Computed values

DyCr4Al8 (space group I4/mmm) / DFT (r2SCAN) / phonon contribution to the entropy (T = 50 K): 14 J/(mol K) / phonon contribution to the entropy (T = 100 K): 75 J/(mol K) / phonon contribution to the entropy (T = 200 K): 216 J/(mol K) / phonon contribution to the entropy (T = 298 K): 325 J/(mol K) / phonon contribution to the entropy (T = 600 K): 538 J/(mol K) / phonon contribution to the entropy (T = 1000 K): 701 J/(mol K)
Ca2Pd5Au12 (space group R-3m) / DFT (r2SCAN) / energy above the convex hull: 29 meV per atom / atomisation energy per atom: 3.79 eV per atom / N(E_F): 0.31 per eV per atom / bare electronic specific heat coefficient γ: 13.7 mJ/(mol K²) / density ρ: 13.89 g/cc / formation enthalpy with spin-orbit coupling: -0.337 eV per atom
Ta3W2Ir (space group P4/mmm) / DFT (r2SCAN) / energy above the convex hull: 82 meV per atom / atomisation energy per atom: 8.10 eV per atom / N(E_F): 0.71 per eV per atom / bare electronic specific heat coefficient γ: 10.08 mJ/(mol K²) / density ρ: 18.38 g/cc / formation enthalpy with spin-orbit coupling: -0.287 eV per atom
LaNiPdAl (space group P6₃mc, No. 186) / DFT (r2SCAN) / energy above the convex hull: 85 meV per atom / atomisation energy per atom: 4.74 eV per atom / N(E_F): 0.60 per eV per atom / bare electronic specific heat coefficient γ: 5.68 mJ/(mol K²) / density ρ: 6.96 g/cc
MgCrV(PO₄)₂F₂ (space group P1̄, No. 2) / r2SCAN+U / heat capacity at constant volume (50 K): 26 J/(mol K) / heat capacity at constant volume (100 K): 88 J/(mol K) / heat capacity at constant volume (200 K): 190 J/(mol K) / heat capacity at constant volume (298 K): 250 J/(mol K) / heat capacity at constant volume (600 K): 327 J/(mol K) / heat capacity at constant volume (1000 K): 356 J/(mol K)
Pd₄Cu₅Ge (space group P1̄, No. 2) / DFT (r2SCAN) / energy above the convex hull: 28 meV per atom / atomisation energy per atom: 4.18 eV per atom / N(E_F): 0.27 per eV per atom / bare electronic specific heat coefficient γ: 6.4 mJ/(mol K²) / density ρ: 10.29 g/cc
Li2RhO3 (space group Immm), on the lattice of Li2TaO3 / PBEsol+DMFT / electronic specific-heat coefficient γ: 23.934 mJ/(mol K²)
Si₂OS₃ (space group P3̄1m, No. 162) / a learned potential, harmonic, at constant volume, without any electrons' part, on a structure that the potential relaxed and DFT didn't / constant-volume heat capacity C_V at 298 K (MLIP, harmonic approximation): 112.8 J/(mol K)
ErZrCo₂ (space group Fm3̄m, No. 225), under biaxial strain of +1.5% in the (110) plane / PBEsol+DMFT / electronic specific-heat coefficient γ: 16.096 mJ/(mol K²)
HfZrIrCo (space group F4̄3m, No. 216) / PBEsol+DMFT (remark: not the ground state) / electronic specific-heat coefficient γ: 20.792 mJ/(mol K²)
Ti₆PtIn (space group Pm3̄, No. 200) / PBEsol+DMFT / electronic specific-heat coefficient γ: 28.824 mJ/(mol K²)
YTi₃ (space group P6₃/mmc, No. 194) / PBEsol+DMFT / electronic specific-heat coefficient γ: 13.760 mJ/(mol K²)
87.6SiO₂–6.7P₂O₅–5.6La₂O₃ glass (mol%) / r2SCAN+rVV10 (remark: a learned potential made the glass) / vibrational entropy at 300 K: 1.84 k_B per atom / zero-point vibrational energy (ZPVE): 101 meV per atom
Ti₂CoPd₂Si₄ (space group P3̄m1, No. 164) / PBEsol+DMFT / electronic specific-heat coefficient γ: 19.458 mJ/(mol K²)
BaMg₂Pt₃ (space group P6/mmm, No. 191) / DFT (r2SCAN) / energy above the convex hull: 98 meV per atom / atomisation energy per atom: 4.56 eV per atom / N(E_F): 0.38 per eV per atom / bare electronic specific heat coefficient γ: 5.34 mJ/(mol K²) / density ρ: 10.6 g/cc / formation enthalpy with spin-orbit coupling: -0.772 eV per atom
SrCa5 (space group Amm2) / DFT (r2SCAN) / energy above the convex hull: 0.0 meV per atom / atomisation energy per atom: 2.04 eV per atom / N(E_F): 0.46 per eV per atom / bare electronic specific heat coefficient γ: 6.42 mJ/(mol K²) / density ρ: 1.76 g/cc
Mn₂Pd₅In (space group Pbam, No. 55) / DFT (r2SCAN) / energy above the convex hull: 1 meV per atom / atomisation energy per atom: 4.20 eV per atom / N(E_F): 0.22 per eV per atom / bare electronic specific heat coefficient γ: 4.16 mJ/(mol K²) / density ρ: 10.14 g/cc
Cu₄S₃O (space group I4̄2m, No. 121), at 7.5 gigapascals / PBEsol+DMFT / electronic specific-heat coefficient γ: 6.624 mJ/(mol K²)
NiS (space group Fm-3m) / r2SCAN, quasi-harmonic to first order, at constant pressure, with the electrons' part, if any / C_p(300 K) from r2SCAN: 47.2 J/(mol K) [lab value: NiS (millerite, R3m): heat capacity = 47.11 J/(mol K) (298 K)]
BaCu₃O₄ (space group Cmmm, No. 65) / harmonic phonons (r2SCAN, with PBEsol+U's Born charges) / vib. entropy (298 K, r2SCAN): 200.8 J/(mol K) / C_v (r2SCAN, harmonic, T = 298 K): 165.6 J/(mol K) / frequency of the top phonon branch at Γ at the r2SCAN level, ignoring LO-TO splitting: 593 cm⁻¹ / phonon ω_min (r2SCAN, negative if imaginary, else 0): 0 cm⁻¹ / minimum optical phonon frequency at q = 0 (r2SCAN, imaginary given as negative): 111 cm⁻¹ / r2SCAN phonon frequency averaged over all modes: 284 cm⁻¹
Ba₃SrPt (space group C2/m, No. 12) / r2SCAN+rVV10 / energy above the convex hull: 0.0 meV per atom / atomisation energy per atom: 3.38 eV per atom / N(E_F): 0.64 per eV per atom / bare electronic specific heat coefficient γ: 7.50 mJ/(mol K²) / density ρ: 4.54 g/cc / formation enthalpy with spin-orbit coupling: -0.409 eV per atom
KLaFe(CN)₆ (potassium lanthanum hexacyanoferrate(II)) (space group P3̄1c, No. 163) / DFT (r2SCAN) / heat capacity at constant volume (50 K): 69 J/(mol K) / heat capacity at constant volume (100 K): 130 J/(mol K) / heat capacity at constant volume (200 K): 214 J/(mol K) / heat capacity at constant volume (298 K): 261 J/(mol K) / heat capacity at constant volume (600 K): 314 J/(mol K) / heat capacity at constant volume (1000 K): 342 J/(mol K)
CuCr3(PO4)4 (space group Pm) / r2SCAN+U / phonon contribution to the entropy (T = 50 K): 10 J/(mol K) / phonon contribution to the entropy (T = 100 K): 60 J/(mol K) / phonon contribution to the entropy (T = 200 K): 199 J/(mol K) / phonon contribution to the entropy (T = 298 K): 331 J/(mol K) / phonon contribution to the entropy (T = 600 K): 650 J/(mol K) / phonon contribution to the entropy (T = 1000 K): 929 J/(mol K)
Co₃V₂O₈ (cobalt orthovanadate) (space group Cmc2₁, No. 36) / r2SCAN+U / 300 K volume: 11.19 Å³/atom / density ρ at T = 300 K: 4.64 g/cc / static-lattice bulk modulus: 131 GPa / inverse compressibility at 0 K: 128 GPa / inverse compressibility at 300 K: 127 GPa / C_p(300 K): 246 J/(mol K) [lab value: Co3V2O8 (Cmce): bulk modulus = 122 GPa (powder, high-pressure X-ray diffraction to 9.3 GPa); Co3V2O8 (orthorhombic stable form, Cmce): density = 4.69 g/cm³ (X-ray density, X-ray diffraction); Co3V2O8 (Cmce): volume = 11.07 Å³/atom (diffraction)]